PET-OMAD-S (machine-learned potential) gives SnSiGe2 (space group P-4m2) (remark: without LO-TO splitting) a highest-frequency Γ mode without LO–TO splitting of 357 1/cm.

PET-OMAD-S (machine-learned potential) predicts that β-Sn (space group I41/amd) (-2.4% biaxial strain in the (001) plane) (remark: without LO-TO splitting) has a highest-frequency Γ mode without LO–TO splitting of 148 1/cm. Experimentally, unstrained Sn (β-Sn, I41/amd) has a highest zone-centre phonon of 132.5 cm⁻¹ (Γ5 mode, neutron scattering).

EAM (force field) predicts that γ-TiAl (space group P4/mmm) (remark: without LO-TO splitting) has a highest-frequency Γ mode without LO–TO splitting of 288 1/cm.

DFT-r2SCAN predicts that NdTiO2N (space group Pnma) (remark: without LO-TO splitting) has a highest-frequency Γ mode without LO–TO splitting of 799 1/cm.

PET-OMAD-S (machine-learned potential) gives CdPt (space group P-6m2) (remark: without LO-TO splitting) a highest-frequency Γ mode without LO–TO splitting of 192 1/cm.

DFT-PBE predicts that tetragonal PdO (at 15 GPa) (remark: without LO-TO splitting) has a highest-frequency Γ mode without LO–TO splitting of 617 1/cm. In experiments on PdO (P42/mmc) at ambient pressure, the highest zone-centre phonon is 651 cm⁻¹ (single crystal, polarized Raman scattering).

DFT-HSE06 predicts that PbTiO3 (space group Cmcm) (remark: without LO-TO splitting) has a highest-frequency Γ mode without LO–TO splitting of 852 1/cm. Experimentally, PbTiO3 (tetragonal perovskite, P4mm) has a highest zone-centre phonon of 626.8 cm⁻¹ (ceramic, 300 K, unpolarised Raman).

DFT-PBEsol gives K2NiF6 (space group Fm-3m) (remark: without LO-TO splitting) a highest-frequency Γ mode without LO–TO splitting of 643 1/cm. In experiments on it, the highest zone-centre phonon is 658 cm⁻¹ (nu3 Ni-F stretch).

r2SCAN+rVV10 predicts that Li2SiS3 (space group Cmc21) (remark: without LO-TO splitting) has a highest-frequency Γ mode without LO–TO splitting of 595 1/cm.

DFT-PBEsol gives AgTlSe2 (space group I-42d) (remark: without LO-TO splitting) a highest-frequency Γ mode without LO–TO splitting of 178 1/cm.

PET-OMAD-S (machine-learned potential) gives half-Heusler LiMgN (remark: without LO-TO splitting) a highest-frequency Γ mode without LO–TO splitting of 493 1/cm.

DFT-PBEsol predicts that B2 MgAg (space group Pm-3m) (+1.5% biaxial strain in the (001) plane) (remark: doubtful: the k-mesh, or the interpolation on it, may be too coarse; without LO-TO splitting) has a highest-frequency Γ mode without LO–TO splitting of 206 1/cm.

DFT-r2SCAN predicts that BN (space group P63/mmc) (remark: without LO-TO splitting) has a highest-frequency Γ mode without LO–TO splitting of 1369 1/cm. Measurements on BN (P63/mmc) find a highest zone-centre phonon of 1370 cm⁻¹ (hexagonal, Lorentz oscillator parameters from literature infrared data).

PET-OMAD-S (machine-learned potential) predicts that Al2B2N3As (space group Amm2) (remark: without LO-TO splitting) has a highest-frequency Γ mode without LO–TO splitting of 1060 1/cm.

PET-OMAD-S (machine-learned potential) gives zincblende GaSb (space group F-43m) (at 2 GPa) (remark: without LO-TO splitting) a highest-frequency Γ mode without LO–TO splitting of 225 1/cm. Experiment gives GaSb (zinc blende, F-43m) at ambient pressure a highest zone-centre phonon of 225.6 cm⁻¹ (Raman scattering).

DFT-PBEsol gives calcite-type ScBO3 (space group R-3c) (remark: without LO-TO splitting) a highest-frequency Γ mode without LO–TO splitting of 1216 1/cm.